DFT results

Within DFT (PBEsol), C54 TiSi2 (at 4 GPa) is found to have a lowest optical phonon at the zone centre (negative if imaginary) of 196.1 cm⁻¹, a mean linear thermal expansion coefficient at 300 K of 7.862 10⁻⁶/K, a mean Grüneisen parameter at 300 K of 1.510, a heat capacity at constant pressure at 300 K of 64.62 J/(mol K) and an entropy at 298.15 K of 58.98 J/(mol K). Experiment gives TiSi2 (Fddd) at ambient pressure a linear thermal expansion coefficient of 12.5 10⁻⁶/K and a heat capacity of 65.49 J/(mol K) (298 K). Experiment gives TiSi2 (orthorhombic, Fddd) at ambient pressure a standard entropy of 61.1 J/(mol K) (298 K). WCu (P4/nmm) was studied in DFT (PBEsol), where its lowest optical phonon at the zone centre (negative if imaginary) equals 84.06 cm⁻¹, its mean linear thermal expansion coefficient at 300 K equals 8.351 10⁻⁶/K, its thermal expansion coefficient across the c axis at 300 K equals 4.599 10⁻⁶/K, its thermal expansion coefficient along the c axis at 300 K equals 15.86 10⁻⁶/K, its mean Grüneisen parameter at 300 K equals 1.960 and its heat capacity at constant pressure at 300 K equals 49.12 J/(mol K). Within PET-OMAD-S (machine-learned potential), Mg3Sb2 (P-3m1) (at 1 GPa) is found to have a lowest optical phonon at the zone centre (negative if imaginary) of 76.86 cm⁻¹, a mean linear thermal expansion coefficient at 300 K of 15.85 10⁻⁶/K, a thermal expansion coefficient across the c axis at 300 K of 10.23 10⁻⁶/K, a thermal expansion coefficient along the c axis at 300 K of 27.08 10⁻⁶/K, a mean Grüneisen parameter at 300 K of 1.440 and a heat capacity at constant pressure at 300 K of 120.45 J/(mol K). Experimentally, Mg3Sb2 (P-3m1) at ambient pressure has a linear thermal expansion coefficient of 22.3 10⁻⁶/K (polycrystal, 300 to 773 K, dilatometry) and a heat capacity of 120 J/(mol K) (290 to 373 K, mean over 17-100 C). Experimentally, Mg3Sb2 (trigonal, CaAl2Si2-type, P-3m1) at ambient pressure has a linear thermal expansion coefficient of 18.8 10⁻⁶/K (in the basal plane, 299 to 770 K, multi-temperature synchrotron powder XRD) and a linear thermal expansion coefficient of 24.2 10⁻⁶/K (along c, 299 to 770 K, multi-temperature synchrotron powder XRD). Within PET-OMAD-S (machine-learned potential), SrRh2P2 (I4/mmm, #139) is found to have a lowest optical phonon at the zone centre (negative if imaginary) of 93.49 cm⁻¹, a mean linear thermal expansion coefficient at 300 K of 10.54 10⁻⁶/K, a mean Grüneisen parameter at 300 K of 1.101, a heat capacity at constant pressure at 300 K of 115.50 J/(mol K) and an entropy at 298.15 K of 160.75 J/(mol K). AlBNP (P3m1, #156) was studied in DFT (PBEsol), where its lowest optical phonon at the zone centre (negative if imaginary) equals 177.9 cm⁻¹, its mean linear thermal expansion coefficient at 300 K equals 2.986 10⁻⁶/K, its thermal expansion coefficient across the c axis at 300 K equals 3.444 10⁻⁶/K, its thermal expansion coefficient along the c axis at 300 K equals 2.071 10⁻⁶/K, its mean Grüneisen parameter at 300 K equals 0.678 and its heat capacity at constant pressure at 300 K equals 62.44 J/(mol K). L11 NiCu (R-3m, #166) was studied in PET-OMAD-S (machine-learned potential), where its lowest optical phonon at the zone centre (negative if imaginary) equals 133.7 cm⁻¹, its mean linear thermal expansion coefficient at 300 K equals 12.86 10⁻⁶/K, its thermal expansion coefficient across the c axis at 300 K equals 12.34 10⁻⁶/K, its thermal expansion coefficient along the c axis at 300 K equals 13.90 10⁻⁶/K, its mean Grüneisen parameter at 300 K equals 2.053 and its heat capacity at constant pressure at 300 K equals 47.26 J/(mol K). As measured, Cu0.5Ni0.5 (alloy, Fm-3m) has a heat capacity of 24 J/(mol K) (nominal 50/50 alloy). Within DFT (PBEsol), chalcopyrite CuGaS2 (I-42d) is found to have a lowest optical phonon at the zone centre (negative if imaginary) of 84.50 cm⁻¹, a mean linear thermal expansion coefficient at 300 K of 7.449 10⁻⁶/K, a mean Grüneisen parameter at 300 K of 0.965, a heat capacity at constant pressure at 300 K of 90.12 J/(mol K) and an entropy at 298.15 K of 117.52 J/(mol K). When it is measured, the linear thermal expansion coefficient is 7.7 10⁻⁶/K and the heat capacity is 89.2 J/(mol K) (single crystal). Within PET-OMAD-S (machine-learned potential), scheelite SrWO4 (I41/a) is found to have a lowest optical phonon at the zone centre (negative if imaginary) of 65.34 cm⁻¹, a mean linear thermal expansion coefficient at 300 K of 11.54 10⁻⁶/K, a mean Grüneisen parameter at 300 K of 1.074, a heat capacity at constant pressure at 300 K of 117.00 J/(mol K) and an entropy at 298.15 K of 143.94 J/(mol K). Experimentally, it has a linear thermal expansion coefficient of 27.3 10⁻⁶/K (scheelite, single crystal, along c), a heat capacity of 125.5 J/(mol K) (298 K) and a standard entropy of 134 J/(mol K) (298 K).